Computed values

When potassium mercury sulfide (K2Hg3S4) (space group Ibam, #72) is calculated with r2SCAN, the calculated VBM–CBM gap is 2.00 eV.

We ran LAK on AlSb (space group F-43m) and found that its calculated VBM–CBM gap is 1.70 eV. Measurements on AlSb (F-43m) find a band gap of 1.62 eV (300 K).

When zinc hafnium fluoride (ZnHfF6) (space group P312, #149) is calculated with HSE06, the calculated VBM–CBM gap is 8.60 eV.

We ran HSE06 on zinc-blende cadmium selenide (P = 2 GPa) and found that its calculated VBM–CBM gap is 1.32 eV. As measured, CdSe (zincblende, F-43m) at ambient pressure has a band gap of 1.7 eV (300 K).

When aluminum carbide (AlC2) (space group P6/mmm, #191) (fixed AlB2 cell) is calculated with r2SCAN, the calculated VBM–CBM gap is 0.00 eV.

We ran r2SCAN on CsNa2BP2 (space group I4/mmm, #139) and found that its calculated VBM–CBM gap is 2.31 eV.

We ran GW (G₀W₀@PBE) on tetragonal silicon disulfide (space group I-42d, #122) and found that its calculated VBM–CBM gap is 4.29 eV.

When intermetallic KAu2Bi (space group Pmmn, #59) is calculated with r2SCAN, the calculated VBM–CBM gap is 0.00 eV.

When gallium phosphide is calculated with PBE, the calculated VBM–CBM gap is 1.58 eV. As measured, it has a band gap of 2.26 eV (300 K).

We ran PBE on zinc-blende ZnS (space group F-43m) and found that its calculated VBM–CBM gap is 2.25 eV. Experiment gives it a band gap of 3.6 eV (β, 0 K).

We ran GW (G₀W₀@PBE) on gallium arsenide (+3% biaxial (111) strain at constant perpendicular cell length) (remark: doubtful: the gap is so narrow that the bands may be crossed or inverted) and found that its calculated VBM–CBM gap is 0.14 eV. In experiments on unstrained GaAs (zincblende, F-43m), the band gap is 1.42 eV (300 K, spectroscopic ellipsometry).

When chalcopyrite LiGaTe2 (space group I-42d) is calculated with HSE06, the calculated VBM–CBM gap is 2.51 eV. As measured, it has a band gap of 2.41 eV (chalcopyrite, single crystal, 298 K).

When AlB2N3 (space group I-4m2, #119) (+0.8% isotropic strain within the (001) plane) is calculated with PBEsol, the calculated VBM–CBM gap is 3.08 eV.

We ran HSE06 on tungsten rhenium fluoride (WReF8) (space group P4/mmm, #123) and found that its calculated VBM–CBM gap is 1.16 eV.

We ran r2SCAN+rVV10 on rubidium tin trichloride (space group P21/c, #14) and found that its calculated VBM–CBM gap is 3.15 eV.

We ran HSE06@PBE on SrAgTeF (space group P4/nmm, #129) and found that its calculated VBM–CBM gap is 2.33 eV.